HfSrO3 (Pnma) / LAK / formation energy: -3.67 eV/atom; vs measured: formation enthalpy -3.697 eV/atom (298 K, Kubaschewski's thermochemical tables)
Li3NbO4 (110) (I-43m)/LaYO3 (100) (Pnma) / r2SCAN+rVV10 / work of separation: 1.02 J/m² / shortest distance across: 1.82 Å / interface dipole: -0.32 eV
LiYC2O6 (C2/c) / r2SCAN / computed band gap: 5.49 eV
Cu3MgH (Pm-3m) / isotropic Eliashberg theory in PBEsol / superconducting temperature by isotropic Eliashberg theory: 14.8 K
PbInLu6C2 (P4/mmm), (1,1) superlattice / AM05 / computed band gap: 0.00 eV
Bi4Cu2Mg2Ba3 (P-3m1) / r2SCAN / formation energy: -0.73 eV/atom
Hg2GeSe4 (I-4) / r2SCANh / static dielectric constant: 16.1
OsTmB2 (Pnma) / r2SCAN / states at Fermi level with spin-orbit coupling: 0.31 per eV per atom